crystal & space group & case & functional & remark & result & lab value \\
\hline
NaCa2PuF8 & I4/mmm & - & HSE06 & - & calculated direct gap Eg^dir 3.68 eV & - \\
half-Heusler TiCoSb & F-43m & - & MS2 & - & calculated direct gap Eg^dir 1.92 eV & - \\
Rb6MgS4 & P63mc & - & r2SCAN+rVV10 & - & calculated direct gap Eg^dir 2.24 eV & - \\
PbPd(IO3)4 & P1 & - & r²SCAN & - & calculated direct gap Eg^dir 2.36 eV; calculated energy gap including spin-orbit interaction 2.22 eV & - \\
Ba3AlN3 & P21/c & - & HSE06 & - & calculated direct gap Eg^dir 2.28 eV; calculated energy gap including spin-orbit interaction 2.19 eV; mass density 5.84 g/cm^3; E_hull (compound itself excluded from the hull) 75 meV per atom & - \\
PbCdBr4 & P2/c & - & HSE06 & - & calculated direct gap Eg^dir 3.99 eV & - \\
KC2N2I & C2/m & - & HSE06 & - & calculated direct gap Eg^dir 5.80 eV; calculated energy gap including spin-orbit interaction 5.20 eV; calculated smallest direct gap including spin–orbit coupling (SOC) 5.52 eV & - \\
Ca2GeO4 & Pnma & - & HSE06 & - & calculated direct gap Eg^dir 5.56 eV; calculated energy gap including spin-orbit interaction 5.46 eV & - \\
ScGe2SbSe5 & P3m1 & - & r2SCAN+rVV10 & - & calculated direct gap Eg^dir 0.75 eV & - \\
Cu3PS4 (copper thiophosphate) & P-43m & - & HSE06 & - & calculated direct gap Eg^dir 1.32 eV; calculated energy gap including spin-orbit interaction 0.80 eV; calculated smallest direct gap including spin–orbit coupling (SOC) 1.31 eV & - \\
CdSiP2 (cadmium silicon phosphide) & I-42d & - & r2SCAN0 & - & calculated direct gap Eg^dir 2.79 eV & smallest direct gap 2.75 eV (chalcopyrite, 300 K, A, B, C transitions unresolved, electroreflectance) \\
InGa2N3 & Cc & - & r2SCANh & - & calculated direct gap Eg^dir 2.04 eV; calculated energy gap including spin-orbit interaction 2.04 eV; E_hull (compound itself excluded from the hull) 30 meV per atom & - \\
K2Mg2(SO4)3 (sulfate of potash magnesia) & P213 & - & HSE06 & - & calculated direct gap Eg^dir 7.62 eV; mass density 2.77 g/cm^3; E_hull (compound itself excluded from the hull) -31 meV per atom & density 2.83 g/cm³ (langbeinite) \\
Cd2InPaO6 & R3 & - & HSE06 & - & calculated direct gap Eg^dir 3.84 eV; calculated energy gap including spin-orbit interaction 3.42 eV; calculated smallest direct gap including spin–orbit coupling (SOC) 3.82 eV & - \\
CsGdTeSe & P63mc & - & HSE06 & - & calculated direct gap Eg^dir 2.07 eV; calculated energy gap including spin-orbit interaction 1.85 eV & - \\
anti-ReO3 copper nitride & - & with r2SCAN cell and atomic positions & r2SCANh & - & calculated direct gap Eg^dir 1.43 eV & Cu3N (Pm-3m): smallest direct gap 1.9 eV (direct Tauc gap, N-rich film sputtered in N2+Ar at 5.0 Pa, surface oxidised, transmission) \\
BaH2I & Amm2 & - & HSE06 & - & calculated direct gap Eg^dir 4.10 eV; calculated energy gap including spin-orbit interaction 3.96 eV; calculated smallest direct gap including spin–orbit coupling (SOC) 3.99 eV & - \\
K3In13As10 & R3m & - & HSE06 & - & calculated direct gap Eg^dir 0.50 eV & - \\
Sn4SeS3 & Pmn21 & - & HSE06 & - & calculated direct gap Eg^dir 0.77 eV; calculated energy gap including spin-orbit interaction 0.76 eV; calculated smallest direct gap including spin–orbit coupling (SOC) 0.76 eV & SnS0.75Se0.25 (alloy, orthorhombic, Pnma): smallest direct gap 1.2 eV (film, UV-Vis transmission) \\
rhombohedral perovskite lanthanum gallate & - & - & GW (G0W0 from r2SCAN) & - & calculated direct gap Eg^dir 6.02 eV; quasiparticle weight at the valence band maximum 0.78; Z_CBM 0.83; calculated energy gap including spin-orbit interaction 5.91 eV; calculated smallest direct gap including spin–orbit coupling (SOC) 6.01 eV & LaGaO3 (Pnma): band gap 4.4 eV; LaGaO3 (orthorhombic perovskite, Pnma): band gap 4.4 eV \\
NaSbO3 & Fd-3m & - & HSE06 & - & calculated direct gap Eg^dir 3.69 eV; calculated energy gap including spin-orbit interaction 3.53 eV; calculated smallest direct gap including spin–orbit coupling (SOC) 3.68 eV & NaSbO3 (ilmenite, R-3): band gap 3.6 eV \\
Cs2GdErTe4 & P-3m1 & - & HSE06 & 4f levels left out & calculated direct gap Eg^dir 1.95 eV & - \\
C2H6Br3InSe & Pnma & - & HSE06 & - & calculated direct gap Eg^dir 4.27 eV; calculated energy gap including spin-orbit interaction 4.23 eV & - \\
Mg3Se2S & Cc & - & HSE06 & - & calculated direct gap Eg^dir 3.81 eV; calculated energy gap including spin-orbit interaction 3.71 eV & - \\
C12H34Cl2N4O2P2Pt & P-1 & - & r2SCAN+rVV10 & - & calculated direct gap Eg^dir 4.50 eV; calculated energy gap including spin-orbit interaction 4.37 eV & - \\
MgGe2F6 & Pmn21 & - & r2SCAN+rVV10 & - & calculated direct gap Eg^dir 5.39 eV & - \\
Ca3MoO6 & R-3 & - & PBEsol & - & calculated direct gap Eg^dir 2.67 eV & - \\
RbHg5Br11 & C2/m & - & r2SCAN+rVV10 & - & calculated direct gap Eg^dir 2.59 eV; calculated energy gap including spin-orbit interaction 2.39 eV & - \\
Ca3Ga2O6 & I4/mmm & - & HSE06 & - & calculated direct gap Eg^dir 4.17 eV; calculated energy gap including spin-orbit interaction 3.30 eV & - \\
KNaAuBi & P21/m & - & HSE06 & - & calculated direct gap Eg^dir 1.26 eV; calculated energy gap including spin-orbit interaction 0.64 eV; calculated smallest direct gap including spin–orbit coupling (SOC) 0.89 eV & - \\
CaAl2GeO6 & R-3 & - & HSE06 & - & calculated direct gap Eg^dir 6.71 eV; calculated energy gap including spin-orbit interaction 6.61 eV & - \\
AgCuSe & Cmcm & - & HSE06 & - & calculated direct gap Eg^dir 0.68 eV; calculated energy gap including spin-orbit interaction 0.69 eV; calculated smallest direct gap including spin–orbit coupling (SOC) 0.69 eV & - \\